cubic Cr2HgS4 in Fd-3m, no. 227 by r2SCAN+D4 -> Cr spin moment 2.78 Bohr magnetons [lab value: ordered moment = 2.7 μB (for Cr, give or take 0.1, at 1.5 K, by neutron diffraction, on a powder)]